| crystal | space group | case | method | remark | result | experiment |
|---|---|---|---|---|---|---|
| tetragonal HgGaAlS4 | I-4, no. 82 | - | r2SCAN shifted to the HSE06 gap | - | refractive index for 589 nm light polarised normal to the c axis 2.50; refractive index along the c axis at 589 nm 2.43 | - |
| cubic Ca8N | Fm-3m, no. 225 | - | r²SCAN | - | distance between the nearest calcium and nitrogen atoms 2.49 Å; shortest Ca–Ca distance 3.52 Å | - |
| trigonal Li4P2S6 | P-3m1, no. 164 | Cl-on-S substitution (Cl_S), 6i position, fractional coordinates 0.23, 0.77, 0.24 | DD-RSH-CAM | - | (+/0) defect level above the top of the valence band 2.31 eV; (+/0) defect level below the bottom of the conduction band 2.11 eV; (0/-) defect level above the top of the valence band 2.33 eV; (0/-) defect level below the bottom of the conduction band 2.09 eV | - |
| cubic VMnFeRu | F-43m, no. 216 | - | r²SCAN | - | distance between the nearest manganese and iron atoms 2.56 Å; distance between the nearest vanadium and ruthenium atoms 2.56 Å | - |
| NiAs-type VP | P63/mmc | interstitial H | r2SCAN+rVV10 | - | single-atom hydrogen binding energy in the host -0.87 eV; effective volume of one added hydrogen atom -0.1 Å³; Δμ_tot of the cell upon incorporation of a single H atom 0.04 μB | - |
| monoclinic NaFeTi3O8 | Cm, no. 8 | - | r2SCAN+U | - | ΔE_hull 1 meV/atom; mass per unit volume 4.00 g/cm3 | NaFeTi3O8 (freudenbergite, C2/m): density 3.97 g/cm³ (calculated from X-ray cell) |
| monazite-(Nd) (NdPO4) | - | - | LDA | - | ΔEf -3.34 eV atom⁻¹ | formation enthalpy -1965 kJ/mol, or -3.394 eV/atom (monazite, powder, 298.15 K, high temperature drop solution calorimetry) |
| hexagonal La2Cl3I3 | P-6, no. 174 | - | r²SCAN | - | low-frequency dielectric constant 10.7 | - |
| AgAlS0.75Se1.25 | I-42d, no. 122 | random substitutional alloy | r²SCAN | - | mean Ag–S NN distance 2.57 Å; mean Ag–Se NN distance 2.67 Å; mean Al–S NN distance 2.27 Å; mean Al–Se NN distance 2.39 Å | - |
| cubic Ho3AlN | Pm-3m, no. 221 | - | r²SCAN | - | mass per unit volume 8.46 g/cm3; decomposition energy (negative if stable) -69 meV/atom; Fermi-level density of states 0.37 per eV per atom | - |
| tetragonal Ag2NiAu | P4/mmm, no. 123 | P = 6 GPa | HSE | - | cell volume per atom 15.1 Å^3/atom | - |
| cubic Na3BiSe3 | P213, no. 198 | - | r²SCAN | - | net magnetization 0.00 μ_B/atom | - |
| cubic MgSe | Pm-3n, no. 223 | - | a fit to the RPA's screening (on r2SCAN's bands) | - | range-separation parameter 1.06 Å⁻¹ | - |
| tetragonal MgZr3N4 | I4/mmm, no. 139 | (100) surface plane, thickness t = 11.3 Å | r²SCAN | - | work function φ 2.07 eV | - |
| orthorhombic Na3IrO4 | Cmmm, no. 65 | - | r²SCAN | - | vibrational contribution to the free energy at 50 K 61 meV/atom; vibrational contribution to the free energy at 100 K 60 meV/atom; vibrational contribution to the free energy at 200 K 51 meV/atom; vibrational contribution to the free energy at 298 K 34 meV/atom; vibrational contribution to the free energy at 600 K -55 meV/atom; vibrational contribution to the free energy at 1000 K -229 meV/atom | - |
| tetragonal La2MgN2I2 | I4/mmm, no. 139 | - | r2SCAN+rVV10 | - | calculated smallest direct gap 1.35 eV; calculated band gap with SOC 0.76 eV | - |
| monoclinic Ba3RuO6 | C2/m, no. 12 | - | GW (G0W0 from HSE06) | - | calculated smallest direct gap 1.64 eV; quasiparticle residue at the top of the valence band 0.73; quasiparticle residue at the bottom of the conduction band 0.75 | - |
| MgZn4Te3Se2 | P1 | - | optB88-vdW | doubtful: it includes the strain energy of another functional's geometry | ΔH_mix relative to MgZn4Se5 (I-4) and MgZn4Te5 (I-4) 19.39 meV/atom | - |
| CoCuInSb | P2/m | +1.6% uniaxial strain along [010] | mBEEF | - | mean density of states in a window of roughly ±0.2 eV centred on EF 0.459 states/eV per atom | - |
| InAl2As2P | Pm | - | rSCAN | doubtful | me* 0.33 m_e | - |
| monoclinic C12H10Na2O6P2 | C2/c, no. 15 | - | r2SCAN+rVV10 | - | average partial charge on sodium by Bader partitioning 0.89 e; average partial charge on hydrogen by Bader partitioning 0.19 e; average partial charge on carbon by Bader partitioning -0.14 e; average partial charge on phosphorus by Bader partitioning 3.68 e; average partial charge on oxygen by Bader partitioning -1.55 e | - |
| tetragonal TaMnPt6 | P4/mmm, no. 123 | - | r²SCAN | - | calculated band gap with SOC 0.00 eV | - |
| tetragonal CaZrNb2O8 | I-4m2, no. 119 | sheared by +1.5% between the [110] and [001] axes | HLE17 | - | calculated min. direct gap 3.488 eV | - |
| tetragonal UIr2Si2 | I4/mmm, no. 139 | - | r²SCAN | - | imaginary part of the dielectric constant due to interband transitions at 0.5 eV 16; imaginary part of the dielectric constant due to interband transitions at 0.75 eV 18; imaginary part of the dielectric constant due to interband transitions at 1 eV 26; imaginary part of the dielectric constant due to interband transitions at 1.25 eV 45; imaginary part of the dielectric constant due to interband transitions at 1.5 eV 27; imaginary part of the dielectric constant due to interband transitions at 2 eV 21 | - |
| orthorhombic TiBi2 | Fddd, no. 70 | - | r²SCAN | - | cell volume per atom 24.3 Å^3/atom | - |
| wurtzite ZnS | P63mc, no. 186 | N-on-S substitution (N_S) | r2SCAN with HSE06 band edges | further charges may be stable | number of unpaired electrons per defect of charge 0 1; number of unpaired electrons per defect of charge -1 0.00 | - |
| ScNi4P3 | Pnma | - | r²SCAN | - | ΔEf -0.85 eV atom⁻¹ | - |
| orthorhombic Ti6VRu5 | Immm, no. 71 | - | r²SCAN | - | distance between the nearest titanium and ruthenium atoms 2.65 Å; distance between the nearest titanium and vanadium atoms 2.68 Å | - |
| orthorhombic NiRh2F11 | Iba2, no. 45 | - | r2SCAN+U+rVV10 | - | mean Bader atomic volume of nickel 9.5 Å³; mean Bader atomic volume of rhodium 10.2 Å³; mean Bader atomic volume of fluorine 14.1 Å³ | - |
| monoclinic SrCu2O3 | P2/m, no. 10 | - | LDA | - | mean density of states in a window of roughly ±0.4 eV centred on EF 0.297 states/eV per atom | - |
| tetragonal ZnNbN | P4mm, no. 99 | - | r²SCAN | - | mass per unit volume 7.27 g/cm3; decomposition energy (negative if stable) 311 meV/atom; E_coh 4.81 eV atom⁻¹; Fermi-level density of states 0.05 per eV per atom | - |
| rhombohedral Y3CoNi8 | R-3m, no. 166 | - | r²SCAN | - | Co-site Vzz 0.22 ×10²¹ V/m²; electric field gradient asymmetry η at the cobalt nucleus 0.00; size of the Co NMR quadrupolar coupling CQ 2.23 MHz; position of the highest-frequency peak in the cobalt NQR spectrum 0.477 MHz | - |